First-principles data

DFT (r2SCAN) gives Zn2BiSbO6 [No. 146] (remark: signs depend on the cell's orientation) a Pockels coefficient r33 of -24.0 pm/V, a Pockels coefficient r51 of -1.57 pm/V, a Pockels coefficient r11 of -0.32 pm/V, a Pockels coefficient r22 of -0.27 pm/V, a Pockels coefficient r41 of -0.09 pm/V and a Pockels coefficient r13 of 0.01 pm/V.
HSE06 + spin-orbit coupling predicts that Sn2CdBeAs4 [No. 82] has a Seebeck coefficient at zero doping and T = 600 K of -396 uV/K and a Seebeck coefficient at zero doping and T = 900 K of -234 uV/K.
DFT-PBEsol predicts that VZn2AcN4 [No. 121] has a compression modulus of 145 GPa.
r2SCAN+rVV10 gives C4H4ClN3 [No. 64] an electron effective mass for density of states calculations of 1.9 m_e, an effective density of states for electrons at T = 300 K of 6.8e+19 per cm³, an energy of the next conduction band above the lowest one of 0.00 eV, a hole effective mass of 2.9 m_e, a hole DOS mass mdh of 5.6 m_e and an effective density of states in the valence band at 300 K of 3.3e+20 per cm³.
DFT (r2SCAN) predicts that La3Ir8In [R3m] has a ⟨q_Bader⟩(La) of 1.50 e, a ⟨q_Bader⟩(Ir) of -0.66 e and a ⟨q_Bader⟩(In) of 0.74 e.
r2SCAN+rVV10 predicts that bismuth tellurochloride [No. 186] has a compression modulus of 24 GPa. Measurements on it find a bulk modulus of 29 GPa (hexagonal layered low-pressure phase, high-pressure powder XRD).
DFT (r2SCAN) predicts that Rh2CoLa8 [No. 12] has a 5d-projected local density of states at the Fermi level per eV per lanthanum atom of 0.92, a 4f-projected local density of states at the Fermi level per eV per lanthanum atom of 0.082, a 3d-projected local density of states at the Fermi level per eV per cobalt atom of 0.22 and a 4d-projected local density of states at the Fermi level per eV per rhodium atom of 0.20.
optB88-vdW gives BaZn2As2 [P-3m1] (remark: doubtful: the gap is so narrow that the bands may be crossed or inverted) a theoretical bandgap energy of 0.02 eV. Measurements on BaZn2As2 (tetragonal ThCr2Si2-type (beta), I4/mmm) find a band gap of 0.23 eV (ceramic, four-probe dc conductivity).